{"compound": "RbCoF3", "space_group": "Pm-3m", "system": "at 300 K", "method": "r2SCAN+U", "phonon frequency at 50% of cumulative κ_lat (grain size 100 nm) [cm⁻¹]": 129, "phonon frequency at 90% of cumulative κ_lat (grain size 100 nm) [cm⁻¹]": 298}
{"compound": "strontium zincate (SrZnO₂)", "space_group": "P3₁21", "lab value": "SrZnO2 (Pnma): band gap = 3.95 eV (nanostructure, optical absorption edge)", "method": "HSE06", "computed band gap Eg [eV]": 3.85}
{"compound": "theta-aluminum(III) oxide", "space_group": "C2/m", "system": "Ga–Hf defect pair (GaAl–HfAl)", "method": "r²SCAN", "metastable (+1/0) CTL above the VBM [eV]": 4.66, "metastable (0/-1) CTL above the VBM [eV]": 4.33}
{"compound": "Sr₂Cu₂S₃", "space_group": "C2/m", "method": "r²SCAN", "size of the Cu NMR quadrupolar coupling CQ [MHz]": 54.8, "Cu NQR frequency ν_NQR (highest line) [MHz]": 27.6}
{"compound": "ZrO₂–crystalline Cu interface, with 4.5 interfacial O atoms per nm²", "method": "r²SCAN", "remark": "a learned potential made the glass", "vacuum work function of the separated metal slab [eV]": 6.058, "work per unit area to separate the interface without relaxation [J m⁻²]": 2.781}
{"compound": "Mo₃Al₂C", "space_group": "P4₁32", "system": "C 1s core level", "method": "HSE06", "Fermi-referenced EB [eV]": 282.83}
{"compound": "C₆H₇Cl₂N", "space_group": "P1̄", "method": "r2SCAN+rVV10", "effective mass of holes in a direction inclined at 22° to [111̄] [m_0]": 3.7, "effective mass of holes in a direction inclined at 10° to [11̄1] [m_0]": 29}
{"compound": "Sr₃Ta₂O₈", "space_group": "R3̄m", "method": "HSE06", "computed band gap Eg [eV]": 5.74}
{"compound": "Mg₃P₂O₈(011) (P2₁/c) on top of ZrO₂(210) (Pca2₁)", "method": "r2SCAN+rVV10", "separation work [J m⁻²]": 1.22, "smallest cross-interface atomic separation [Å]": 1.90, "interface dipole (ID) [eV]": 0.00938}
{"compound": "NiCrO3", "space_group": "P-1", "method": "r2SCAN+U", "magnetic moment [μB/atom]": 0.00}
{"compound": "Pt₆Bi₂P", "space_group": "C2/m", "method": "r²SCAN", "real permittivity ε′ at 633 nm": 2.2, "Im(ε) at 633 nm": 25}
{"compound": "IrIn₃", "space_group": "Pnma", "method": "r²SCAN", "Ir-projected mean phonon frequency [cm⁻¹]": 110, "In-projected mean phonon frequency [cm⁻¹]": 112}